First-principles data

Li2B2O4(OH)4 (space group #14) was studied in r2SCAN+rVV10, where its electron m* (∥ b) equals 0.94 m_0, its electron effective mass in a direction tilted 23 degrees from the perpendicular to the ab plane equals 1.3 m_0 and its m_e* at 10° from [10−1] equals 2.9 m_0.

BaAlSnH (space group #156) (on the lattice of SrAlSnH) was studied in r2SCAN+D3(BJ), where its calculated VBM–CBM gap equals 1.0 eV.

La2MgSi2 (space group #127) was studied in r²SCAN, where its density of states at the Fermi level equals 0.37 per eV per atom.

A vacancy of N next to interstitial H in Si2N2O (space group Cmc21) was studied in HSE06 (remark: v_N–H_i(+4) may not be converged; v_N–H_i can rearrange into a lower defect; at or just beyond a band edge in HSE06), where its trap level E_t − E_v (4+/2+) equals -0.36 eV and its trap depth E_c − E_t (4+/2+) equals 6.96 eV.

Experiment gives CaGe3 (I4/mmm) a Debye temperature of 330 K (calorimetric, low-temperature heat capacity). CaGe3 (space group I4/mmm) was studied in r²SCAN, where its highest phonon frequency ω_max equals 226 cm⁻¹, its DOS-weighted average phonon frequency ω_av equals 130 cm⁻¹, its equivalent Debye temperature for the first phonon frequency moment equals 249 K, its widest phononic band gap equals 0 cm⁻¹, its zero-point energy correction equals 24.1 meV atom⁻¹ and its specific isochoric heat capacity c_v at T = 298 K equals 0.373 J/(g K).

Within r2SCAN+rVV10, the (103) surface of CuAl3PN5 (space group P-421m) is found to have a valence band maximum below the vacuum level of 4.4 eV.

Within LDA, Pb3HgSTe3 (space group #160) is found to have a cell volume per atom of 29 Å^3/atom.

Within r2SCAN+rVV10, BaCaF (space group #129) is found to have a barium 5p occupation number per atom of 6.0, an occupied Ba 5p band center relative to the Fermi level of -14.66 eV, a fluorine 2p occupation number per atom of 5.8 and an occupied F 2p band center relative to the Fermi level of -8.31 eV.

Within r²SCAN, Li4Mg2HgTl (space group #115) is found to have a lightness in the CIE L*a*b* color space of 65, an a* of 25, a b* of -30 and a chroma C* of 39.

Within r2SCAN with spin–orbit coupling, SrCaMnNbO6 (space group I-4m2) is found to have a Mn orbital moment for magnetization along the c axis of -0.026 μ_B.

Within r²SCAN, CaPdAl3 (space group #107) is found to have an unscreened intraband plasma energy of 6.03 eV, a minimum principal-axis bare plasma energy ħω_p,min of 5.94 eV, an energy of the lowest plasmon mode of 13.30 eV, a negative of the ratio of the real to the imaginary part of the permittivity at 633 nm of 0.82, a solar absorptance of an opaque sample of 32 % and a daylight transmittance of a 10 nm film of 34 %.

Mg2Al2Se5 (space group #164) (+4.5% shear strain between [1-100] and [0001]) was studied in HSE06+D3, where its effective mass of electrons equals 0.20 m_0.

Within r2SCAN+rVV10 with HSE06 band edges, the RuSb2(101)/PbS(100) interface is found to have a VBM of RuSb2 relative to PbS of 0.32 eV.

The (100) facet of BaSr2Mn2Si4O14 (space group #5) (terminated by a half layer of BaMn2 over 2 O) was studied in r2SCAN+U, where its perpendicular relaxation of the outermost barium atoms away from the slab's central plane equals -0.25 Å and its perpendicular relaxation of the outermost manganese atoms away from the slab's central plane equals -0.49 Å.

Within HSE06 with spin–orbit coupling, electrons in Na3LiP2O7 (space group C2221) is found to have an absolute Seebeck coefficient S(T = 900 K) at doping level N = 1e+18 cm⁻³ of -551 uV/K, an absolute Seebeck coefficient S(T = 900 K) at doping level N = 1e+19 cm⁻³ of -354 uV/K and an absolute Seebeck coefficient S(T = 900 K) at doping level N = 1e+20 cm⁻³ of -170 uV/K.

Within r2SCAN+rVV10, C7H6CuIN4 (space group C2) is found to have a conduction-band density-of-states effective mass of 14 m_0, a conduction band effective density of states N_c at 300 K of 1.2e+21 cm^-3, a spacing of the two lowest CBs of 0.01 eV, a hole effective mass of 10 m_0, a valence band DOS mass of 8.2 m_0 and a valence band effective density of states N_v at 300 K of 5.9e+20 cm^-3.

Lu5Ga3 (space group #193) (no spin) was studied in r²SCAN, where its D_calc equals 9.25 g/cm³, its cohesive energy (E_coh) equals 3.93 eV atom⁻¹ and its DOS(E_F) equals 0.797 per eV per atom.

Within r2SCAN+rVV10, YSnOS2 (space group #129) is found to have a bulk modulus B of 64 GPa.

Within r²SCAN, Ag5Si2S7 (space group #9) is found to have a shear elastic modulus of 10.1 GPa, an elastic modulus of 28.6 GPa, a Poisson's ratio ν of 0.41, a D_calc of 4.54 g/cm³, an incompressibility K of 50.1 GPa and an A^U of 0.96.

BaThBr6 (space group Pmma) was studied in r2SCAN+rVV10, where its hole mass along the b-axis equals 2.2 m_0, its m_h* along a equals 5.7 m_0 and its m_h* along c equals 7.6 m_0.

Cr5Ge3 (space group #140) was studied in LDA, where its magnetic moment equals 0.0 μB per atom.

Within r²SCAN, Zn4GaSn (space group #216) is found to have a ΔH_f of 0.2 eV atom⁻¹.

Within r²SCAN, Ag3RhF8 (space group #21) is found to have a shear elastic modulus of 9.0 GPa, an elastic modulus of 24.6 GPa, a Poisson's ratio ν of 0.37, a D_calc of 4.83 g/cm³, an incompressibility K of 27.2 GPa and an A^U of 2.8.

An Au_Ge center in orthorhombic GeS (space group #62) was studied in the study of a defect (r2SCAN+rVV10, against HSE06's band edges), where its mid-gap defect formation energy in the most favourable chemical-potential limit equals 0.85 eV.

Cu(111) on V2O5(001) (shcherbinaite structure) was studied in r2SCAN+rVV10 (remark: this method failed a lab check: a work of adhesion's change between two substrates), where its interface separation energy equals 1.08 J/m2, its metal–substrate work of adhesion W_a (not exceeding 2σ_metal) equals 1.08 J/m2 and its contact angle equals 115 deg.

Yb2O2Te (space group #164) (at 3 GPa) was studied in N12-SX (remark: 4f levels left out), where its calculated lowest direct band-gap energy E_dir equals 1.259 eV and its hole effective mass m_h* harmonically averaged over directions equals 0.312 m_0.

Within r2SCAN+rVV10, ZrRuP2 (space group #31) is found to have a cell volume per atom of 16 Å^3/atom.

Within r²SCAN, Ti3Mn2CuO (space group #44) is found to have a D_calc of 6.14 g/cm³, a cohesive energy (E_coh) of 4.81 eV atom⁻¹ and a DOS(E_F) of 0.65 per eV per atom.

Be2SiON2 (space group #186) was studied in r²SCAN, where its cell volume per atom equals 8 Å^3/atom.

Within r²SCAN, Zr4PdAu (space group #123) (remark: metallic, and in good metals electrons carry most of the heat) is found to have a K/μ of 2.71, a speed of longitudinal sound waves of 4.62 km s⁻¹, a v_t of 2.29 km s⁻¹, a v_m of 2.58 km s⁻¹, a T_Debye of 280 K and an amorphous limit of the lattice thermal conductivity of 0.68 W/m-K.

Within r²SCAN, HfSbS (space group #12) is found to have an interband imaginary permittivity ε″ at 3 eV of 8.9 and an interband imaginary permittivity ε″ at 5 eV of 7.9.

A Sn_Sb center in Ga4GeSb2Se (space group #121) (1 in 10) was studied in SCAN+rVV10 (remark: doubtful: it includes the strain energy of another functional's geometry), where its substitution energy E_sub equals 0.7 eV.